Simulation summary

Calculations on GeH3Cl (Cmc21) (at 4 GPa) with r2SCAN+D3(BJ) yield an average volume per atom of 12.7 Å³/atom.
With r2SCAN, we obtain for AgWAsO6 (P-31c) an average volume per atom of 12.6 Å³/atom.
With r2SCAN, we obtain for Mg4Pt (Pbam) an average volume per atom of 20.7 Å³/atom.
Calculations on BaTe (Pm-3m) (-1.5% biaxial strain in the (001) plane) with PBEsol yield an average volume per atom of 35.3 Å³/atom. Experimentally, unstrained BaTe (Fm-3m) has a volume of 42.62 Å³/atom (diffraction).
Calculations on SnAuAg (R-3m, rhombohedral) with AM05 yield an average volume per atom of 21.0 Å³/atom.
Calculations on IrNb2Ta (Ama2, orthorhombic) with r2SCAN yield an average volume per atom of 17.0 Å³/atom.
Calculations on Hf4GaSi (I422) with PBEsol yield an average volume per atom of 18.7 Å³/atom.
Calculations on Sc2RuZn2 (I4/mmm) with r2SCAN+SOC yield an average volume per atom of 16.9 Å³/atom.